DFT results

orthorhombic AgPd2Pt2Sr [#44] was studied in DFT-r2SCAN, where its volume equals 18.5 A^3/atom. Within evGW0@r2SCAN, tetragonal Ba3N2OZn [#123] is found to have a calculated band-gap energy of 1.22 eV. Within DFT-r2SCAN, cubic AgF6Nb [#225] is found to have a formation enthalpy of -2.84 eV atom⁻¹. crystalline AlTa on amorphous HfO2 with 7 O/nm² between them was studied in r2SCAN with HSE06 band edges (remark: a learned potential made the glass; doubtful), where its E_F − E_v at the interface equals 4.102 eV. A V(O) center in tetragonal Ba3Ga2O6 [#139] (8g site at (0, 0.5, 0.09)) was studied in r2SCAN with HSE06 band edges (remark: further charges may be stable; The perfect crystal gains by a distortion that a defect or a carrier set off in another calculation, so it is probably unstable at 0 K, and these numbers are for the undistorted form; Its formation energy is below zero at every Fermi level, so either the crystal takes up this defect in bulk, or a competing phase that would limit it isn't listed), where its (+/2+) thermodynamic transition level above the valence band edge equals 2.35 eV, its (+/2+) thermodynamic transition level below the conduction band edge equals 0.07 eV, its (0/+) thermodynamic transition level above the valence band edge equals 2.40 eV and its (0/+) thermodynamic transition level below the conduction band edge equals 0.02 eV. Within r2SCAN+U, HgNiOsO6 [P312] is found to have an energy above the convex hull of 113 meV atom⁻¹, a density ρ of 8.32 g/cm³ and a formation energy with SOC of -0.897 eV atom⁻¹. Within DFT-r2SCAN, a cubic AuLi3(111) slab [#225] (terminated by Li over Au) is found to have a vacuum work function of 2.55 eV. Within DFT-r2SCAN, diffusion of Ga-site Zr via Ga vacancies in AsGa (doubly negative) (remark: this method missed its lab check) is found to have an activation energy for 3D migration of 2.05 eV. LaNiSi [P21/c] was studied in DFT-r2SCAN, where its 450 nm reflectance equals 47 %, its 550 nm reflectance equals 52 %, its 633 nm reflectance equals 49 % and its 650 nm reflectance equals 49 %. Measurements on AlCuTe2 (I-42d) find a density of 5.5 g/cm³ (chalcopyrite). chalcopyrite AlCuTe2 was studied in r2SCAN+rVV10, where its density ρ equals 5.31 g/cm³, its energy above the convex hull of competing phases equals -32 meV atom⁻¹ and its cohesive energy of the solid equals 3.62 eV atom⁻¹. Within DFT-r2SCAN, tetragonal ordered SrIn0.5Al3.5 [#115] is found to have a bulk elastic modulus of 56 GPa. Ca on Li's site in Li2CN2 [I4/mmm] was studied in r2SCAN with HSE06 band edges, where its no-phonon line energy for hole trapping by the defect in charge state 0 equals 4.06 eV, its lattice reorganization energy λ (h⁺ capture, initial q = 0) equals 0.82 eV, its mean phonon energy ħω for hole capture at q = 0 equals 73 meV and its peak photon energy emitted if hole capture by the 0 charge state is radiative equals 3.24 eV. A V(Zn)^{0} center (site 4 of 4) in orthorhombic SSe6Zn7 [#44] (simulation box of 28 atoms) was studied in rev-vdW-DF2 (remark: doubtful), where its total spin moment per cell equals 0.201 μ_B and its largest atomic spin magnetic moment equals 0.056 μ_B. Within r2SCAN and r2SCAN+rVV10, BaAg2TiSe3S [P1] is found to have an ion-clamped dielectric constant of 7.77, an ionic contribution to the dielectric constant of 6.57, a refractive index n of 2.79, a birefringence of 0.173, a sub-bandgap reflectance of 0.223 and an electronic polarisability of 34.4 Å³ per formula unit. When Cd0.8Hg0.2Te (alloy, F-43m) is measured, the band gap is 1.05 eV (300 K, optical transmission). Within DFT-HSE06, tetragonal ordered Cd0.8Hg0.2Te [#119] is found to have a calculated band-gap energy of 1.12 eV. Ag3VSe4 [Pmn21] was studied in r2SCAN+rVV10, where its electron DOS effective mass equals 5.6 m₀, its 300 K effective density of conduction-band states N_C equals 3.3e+20 per cm³, its ΔE to next CB equals 0.00 eV, its hole effective mass equals 0.63 m₀, its effective hole mass for density of states calculations equals 0.66 m₀ and its effective density of states for holes at T = 300 K equals 1.3e+19 per cm³. Within r2SCAN+U, monoclinic AlF6NiPd [#15] is found to have a C11 of 128 GPa, a C12 of 70.6 GPa, a C13 of 46.4 GPa, a C22 of 114 GPa, a C23 of 37.8 GPa and a C33 of 58.6 GPa. Within r2SCAN with HSE06 band edges, a P(S) center in monoclinic ordered AgTe0.5S1.5 [#9] (4a position (0.28, 0.13, 0.64), optimal growth conditions for forming this defect) is found to have a defect formation energy at mid-gap of 2.38 eV. BaCu2ZrS4 [I222] was studied in DFT-r2SCAN, where its powder SHG coefficient equals 14.2 pm/V, its largest nonlinear optical coefficient d with fundamental and second harmonic polarised in the same direction equals 19.3 pm/V and its Miller's rule coefficient Δ equals 0.099 pm/V. Electrons in Sr3Co(CN)3 [P63/m] was studied in HSE06 with spin–orbit coupling, where its max. power factor/τ (T = 300 K) equals 3.8 ×10¹⁰ W/(m K² s), its max. power factor/τ (T = 600 K) equals 11 ×10¹⁰ W/(m K² s) and its max. power factor/τ (T = 900 K) equals 19 ×10¹⁰ W/(m K² s). Within DFT-HSE06, Zn on Ga's site in amorphous Ga2O3 (remark: this method failed its lab check; a learned potential made the glass) is found to have a σ of ε(0/-1) − E_VBM over sites of 0.17 eV. Within DFT-r2SCAN, tetragonal GaLaO3 [#127] is found to have a V_zz at the La nucleus of 18.2 ×10²¹ V/m², an electric field gradient asymmetry η at the lanthanum nucleus of 0.16, an absolute value of eQV_zz/h at the lanthanum nucleus of 90.5 MHz, a highest-frequency La NQR line of 19.3 MHz, a V_zz at the Ga nucleus of 0.45 ×10²¹ V/m² and an electric field gradient asymmetry η at the gallium nucleus of 0.00. Ti2PtCuAl2 [P-6m2] was studied in r2SCAN+SOC, where its volume equals 14.9 A^3/atom. Within PET-OMat-S (machine-learned potential), monoclinic Co2Ni2PtRh3 [#8] is found to have a bulk elastic modulus of 144 GPa.